First-principles data

rev-vdW-DF2 predicts that NbPt<sub>2</sub>SSe<sub>5</sub> (P3m1, trigonal) (at 3 GPa) has a density of states within about 0.2 eV of the Fermi energy of 0.377 states/eV per atom.

PBEsol gives CdSe (Fm-3m, cubic) ((001) biaxial strain, ε = +2%) a density of states within about 0.2 eV of the Fermi energy of 0.295 states/eV per atom, a mean Fermi velocity ⟨v<sub>F</sub>⟩ of 4.092 10⁵ m/s, an unscreened plasma energy averaged over polarisation directions of 2.115 eV, an unscreened plasma energy in the basal plane of 2.034 eV, a c-axis Drude plasma frequency of 2.267 eV and a bulk resistivity × MFP, directional mean of 44.76 10⁻¹⁶ Ω m².

rSCAN gives TiPtS<sub>2</sub>Te<sub>2</sub> (P2/m, monoclinic) a density of states within about 0.2 eV of the Fermi energy of 0.266 states/eV per atom.

HISS+SOC gives HfNiCuIn (F-43m, cubic) a density of states within about 0.2 eV of the Fermi energy of 0.271 states/eV per atom, a mean Fermi velocity ⟨v<sub>F</sub>⟩ of 6.243 10⁵ m/s, a shear modulus (VRH average) of 67.57 GPa, a polycrystalline Young's modulus (Hill) of 176.1 GPa, a second-order elastic constant C<sub>11</sub> of 203.5 GPa and a second-order elastic constant C<sub>12</sub> of 121.5 GPa.

vdW-DF-C09 gives Hf<sub>3</sub>Mg<sub>2</sub> (R-3m, rhombohedral) a density of states within about 0.2 eV of the Fermi energy of 1.264 states/eV per atom.

HSE06 predicts that YRhIn2 (Cmcm) (+0.8% biaxial strain in the (100) plane) has a density of states within about 0.2 eV of the Fermi energy of 0.466 states/eV per atom, an E<sub>strained</sub> − E<sub>unstrained</sub> of 0.701 meV per atom and a half-trace of the in-plane stress tensor (compression negative) of 0.607 GPa.

rVV10+SOC gives VSn<sub>2</sub>S<sub>5</sub>Se (P3m1, trigonal) a density of states within about 0.2 eV of the Fermi energy of 0.300 states/eV per atom, a largest local magnetic moment (spin contribution) of 1.222 Bohr magnetons and a maximum on-site orbital magnetic moment (absolute value) of 0.021 Bohr magnetons.

r2SCAN+SOC predicts that BaHfP<sub>2</sub> (R-3m, rhombohedral) has a density of states within about 0.2 eV of the Fermi energy of 0.131 states/eV per atom.

MS0 predicts that BaSrCrSnO<sub>6</sub> (F-43m, cubic) (+3% (001) biaxial strain, out-of-plane dimension fixed) has a density of states within about 0.2 eV of the Fermi energy of 0.373 states/eV per atom, a spin polarisation of the electronic states near the Fermi level of 99.70 % and a largest local magnetic moment (spin contribution) of 2.114 Bohr magnetons.

PBEsol predicts that C40 VSi<sub>2</sub> (P6<sub>4</sub>22, hexagonal) has a density of states within about 0.2 eV of the Fermi energy of 0.589 states/eV per atom, a shear modulus (VRH average) of 157.6 GPa, a polycrystalline Young's modulus (Hill) of 369.5 GPa, a second-order elastic constant C<sub>11</sub> of 395.3 GPa, a second-order elastic constant C<sub>12</sub> of 62.19 GPa and a second-order elastic constant C<sub>13</sub> of 79.23 GPa. When it is measured, the shear modulus is 142 GPa, the Young's modulus is 342.6 GPa (single crystal, Hill average of measured single-crystal elastic constants), the C11 is 357.8 GPa (experimental value quoted from Chu et al. 1996), the C12 is 50.6 GPa (experimental value quoted from Chu et al. 1996) and the C13 is 68.1 GPa (experimental value quoted from Chu et al. 1996).

MS0 gives Hf4MgN2Te (P-6m2) a density of states within about 0.2 eV of the Fermi energy of 0.456 states/eV per atom.

TASK predicts that Y3PtZn2 (P-3m1) has a density of states within about 0.2 eV of the Fermi energy of 0.483 states/eV per atom.

r2SCAN predicts that the (0 1 0) Mg<sub>2</sub>PdAu<sub>6</sub> surface (C2/m, monoclinic) (7.9-Å-thick slab) (remark: doubtful) has a density of states within about 0.2 eV of the Fermi energy of 0.320 states/eV per atom.

rMS-RPBEl predicts that the (1 1 1) RhIn<sub>2</sub> surface (Fm-3m, cubic) (14.5-Å-thick slab) (remark: doubtful) has a density of states within about 0.2 eV of the Fermi energy of 0.586 states/eV per atom.

HISS+SOC gives La<sub>3</sub>GeTe<sub>2</sub> (P-3m1, trigonal) a density of states within about 0.2 eV of the Fermi energy of 0.322 states/eV per atom.

r2SCAN predicts that Zr3MoC4 (R-3m) has a density of states within about 0.2 eV of the Fermi energy of 0.228 states/eV per atom, a shear modulus (VRH average) of 183.0 GPa, a polycrystalline Young's modulus (Hill) of 444.0 GPa, a second-order elastic constant C<sub>11</sub> of 491.1 GPa, a second-order elastic constant C<sub>12</sub> of 129.3 GPa and a second-order elastic constant C<sub>13</sub> of 147.9 GPa.